Computed values

At the r2SCAN level, hexagonal AcAuSb (space group P6₃/mmc, no. 194) shows a density of 10.30 g/cm³, a cohesive energy of 4.25 eV/atom and a states at Fermi level of 0.05 per eV per atom.
According to r2SCAN, monoclinic BiCsF₆Rb₂ (space group P2₁, no. 4) has an electronic permittivity by r2SCAN of 2.23.
According to PBEsol, tetragonal Be₂N₂Sr (space group I4/mcm, no. 140) has a lowest optical phonon at the zone centre (negative if imaginary) of 120.8 cm⁻¹, a mean lattice thermal conductivity at 300 K of 14.08 W/(m K), a lattice thermal conductivity across the c axis at 300 K of 17.71 W/(m K), a lattice thermal conductivity along the c axis at 300 K of 6.818 W/(m K) and a mean lattice thermal conductivity at 300 K with a single isotope of each element of 14.14 W/(m K).
According to rev-vdW-DF2, a nanosheet of hexagonal CSi (space group P6̄m2, no. 187) (2 layers) has a cleavage energy of 0.47 J/m2.
At the MACE-MPA-0 (machine-learned potential) level, tetragonal N₂ScY (space group P4/nmm, no. 129) shows a volume of 13.3 Å³/atom.
According to revPBE+D3(BJ)+SOC, cubic AsLi₃ (space group Fm3̄m, no. 225) (on the lattice of Li3Sb) has a computed smallest direct gap of 1.934 eV.
At the r2SCAN+rVV10 level, rhombohedral Na₂O₃Sr₂ (space group R3̄m, no. 166) shows a net moment of 0.00 μB/atom.
At the r2SCAN+rVV10 level, RbVF3 (space group P63/mmc) shows a largest atomic moment of 2.17 μB, a magnetisation of 0.00 T and a lead of parallel spins over the best other order of -125 meV per magnetic atom.
At the PBE level, the Si–CH₂–Si dimer bearing H₃CO on the left Si atom and CH₃ on the right shows a strain and crowding energy of 0.97 eV per dimer and an ionisation energy of 3.46 eV.
According to LDA, half-Heusler AuScSn (space group F4̄3m, no. 216) has a volume of 21.4 Å³/atom. In the lab, AuScSn (F-43m) shows a volume of 22.04 Å³/atom (diffraction).
At the r2SCAN level, cubic MnRu₂V (space group Fm3̄m, no. 225) shows a net moment of 1.01 μB/atom.
At the r2SCAN level, Ti2V2AlC2N (space group P63/mmc) shows a volume of 10.8 Å³/atom.
At the phonons alone in r2SCAN, at 300 K level, tetragonal GeHRhSr (space group P4/nmm, no. 129) shows a mean free path of electrons at 300 K in r2SCAN of 12.6 nm.
At the LDA level, a nanosheet of 1T-PtSe₂ (space group P3̄m1, no. 164) (3 layers) shows a cleavage energy of 0.43 J/m2.
According to HSE06, monoclinic Na₂P₂Pd (space group P2₁/c, no. 14) has a computed least direct gap of 1.33 eV.
According to PBEsol, at 300 K with vibrations, beta-BMo (space group Cmcm, no. 63) has a volume at 300 K with vibrations by PBEsol of 10.25 Å³ per atom. Experiment gives BMo (I41/amd) a volume of 10.23 Å³/atom (diffraction).